According to MACE-MPA-0 (machine-learned potential), Ag4In3 in I4mm (remark: doubtful: it relaxed to a cell whose proportions differ from the given one's by over 8%; without LO-TO splitting) has a highest Γ-point phonon frequency of 131 1/cm. According to r2SCAN+rVV10, Rb3Sc2Cl9 in R-3c (remark: without LO-TO splitting) has a highest Γ-point phonon frequency of 361 1/cm. At the PET-OMat-S+D3(BJ) (machine-learned potential) level, ordered MgSn0.5Si0.5N2 in I-42m (remark: without LO-TO splitting) shows a highest Γ-point phonon frequency of 780 1/cm. At the SevenNet-0 (machine-learned potential) level, Ti10FeCo in I4/mmm (remark: without LO-TO splitting) shows a highest Γ-point phonon frequency of 218 1/cm. At the PBEsol level, SrAl2S4 in I422 (remark: without LO-TO splitting) shows a highest Γ-point phonon frequency of 506 1/cm. According to r2SCAN, HgMoO4 in C2/c (+2.4% uniaxial strain along [100], other dimensions held) (remark: without LO-TO splitting) has a highest Γ-point phonon frequency of 925 1/cm. According to r2SCAN, CsCl-type PdIn (remark: without LO-TO splitting) has a highest Γ-point phonon frequency of 139 1/cm. According to r2SCAN, La2AgCuO2Se2 in P-4m2 (remark: has imaginary modes; without LO-TO splitting) has a highest Γ-point phonon frequency of 439 1/cm. At the MACE-MPA-0 (machine-learned potential) level, Sc2CdO4 in R3m (remark: without LO-TO splitting) shows a highest Γ-point phonon frequency of 572 1/cm. According to r2SCAN, Sr3CaMn2O5S2 in I-4m2 (remark: without LO-TO splitting) has a highest Γ-point phonon frequency of 630 1/cm. At the r2SCAN level, RbCrUO6(OH)·H2O in P2_1/c (remark: without LO-TO splitting) shows a highest Γ-point phonon frequency of 3653 1/cm. According to MACE-MPA-0 (machine-learned potential), VMo2O8 in P-3m1 (remark: doubtful: it relaxed to a cell whose proportions differ from the given one's by over 8%; without LO-TO splitting) has a highest Γ-point phonon frequency of 964 1/cm. At the PBEsol level, CaMg2S3 in P-3m1 (remark: without LO-TO splitting) shows a highest Γ-point phonon frequency of 366 1/cm. At the r2SCAN level, RbNa3Li12Si4O16 in I4/m (remark: without LO-TO splitting) shows a highest Γ-point phonon frequency of 960 1/cm. According to HSE06, Ba2Rh2Zn in R-3m (remark: without LO-TO splitting) has a highest Γ-point phonon frequency of 215 1/cm. At the rev-vdW-DF2 level, Sn2PtSe6 in P-31m (remark: without LO-TO splitting) shows a highest Γ-point phonon frequency of 227 1/cm. At the r2SCAN level, InVO4 in C2/m (remark: has imaginary modes; without LO-TO splitting) shows a highest Γ-point phonon frequency of 937 1/cm. Experimentally, InVO4 (Cmcm) has a highest zone-centre phonon of 918 cm⁻¹ (Raman). According to MACE-MPA-0 (machine-learned potential), WCo2 in Cmcm (remark: without LO-TO splitting) has a highest Γ-point phonon frequency of 222 1/cm. At the PBEsol level, ordered Ga0.8Al0.2P0.8As0.2 in I-4m2 (remark: without LO-TO splitting) shows a highest Γ-point phonon frequency of 447 1/cm. According to PET-OMat-S (machine-learned potential), D019 Fe3Ga ((10-10) plane strained biaxially by +1.6%) (remark: without LO-TO splitting) has a highest Γ-point phonon frequency of 280 1/cm. At the MACE-MPA-0 (machine-learned potential) level, Nb3W4Mo in P4mm (remark: without LO-TO splitting) shows a highest Γ-point phonon frequency of 260 1/cm. At the MACE-MPA-0+D3(BJ) (machine-learned potential) level, cinnabar-type HgSe in P3221 (+3% biaxial strain in the (11-20) plane) (remark: without LO-TO splitting) shows a highest Γ-point phonon frequency of 206 1/cm. As measured, unstrained HgSe (F-43m) has a highest zone-centre phonon of 133 cm⁻¹ (90 K, Raman scattering). At the MACE-MPA-0 (machine-learned potential) level, NiIn5 in P4/mmm (remark: without LO-TO splitting) shows a highest Γ-point phonon frequency of 131 1/cm. According to LDA, Sr2Ca2As2S in I4/mmm (remark: without LO-TO splitting) has a highest Γ-point phonon frequency of 471 1/cm. At the r2SCAN level, IrAg7 in Fm-3m ((001) plane strained biaxially by +1.5%) (remark: without LO-TO splitting) shows a highest Γ-point phonon frequency of 181 1/cm. According to PET-OMat-S (machine-learned potential), HgAl2PbBr4 in C2/m (remark: without LO-TO splitting) has a highest Γ-point phonon frequency of 281 1/cm. According to PBEsol, periclase (MgO) (+1.5% shear, axes [001] and [110]) (remark: without LO-TO splitting) has a highest Γ-point phonon frequency of 388 1/cm. Experimentally, unstrained MgO (rocksalt, Fm-3m) has a highest zone-centre phonon of 396 cm⁻¹ (single crystal, 300 K, infrared spectroscopic ellipsometry). At the PET-OMat-S (machine-learned potential) level, Mg2Cd2S3Se in Cm (remark: without LO-TO splitting) shows a highest Γ-point phonon frequency of 319 1/cm. At the r2SCAN level, La2NiSn in R3m (remark: without LO-TO splitting) shows a highest Γ-point phonon frequency of 181 1/cm. According to PET-OMat-S+D3(BJ) (machine-learned potential), rock-salt CaO in Fm-3m (+3% uniaxial deformation along [110], cell otherwise fixed) (remark: without LO-TO splitting) has a highest Γ-point phonon frequency of 282 1/cm. Experimentally, unstrained CaO (Fm-3m) has a highest zone-centre phonon of 295 cm⁻¹ (infrared dielectric response). According to PET-OMat-S (machine-learned potential), Ni3Ge in P6_3/mmc ([1-100] axis strained uniaxially by +1.2%) (remark: without LO-TO splitting) has a highest Γ-point phonon frequency of 292 1/cm. At the PET-OMat-S (machine-learned potential) level, GaAl3N3P in Amm2 (remark: without LO-TO splitting) shows a highest Γ-point phonon frequency of 584 1/cm.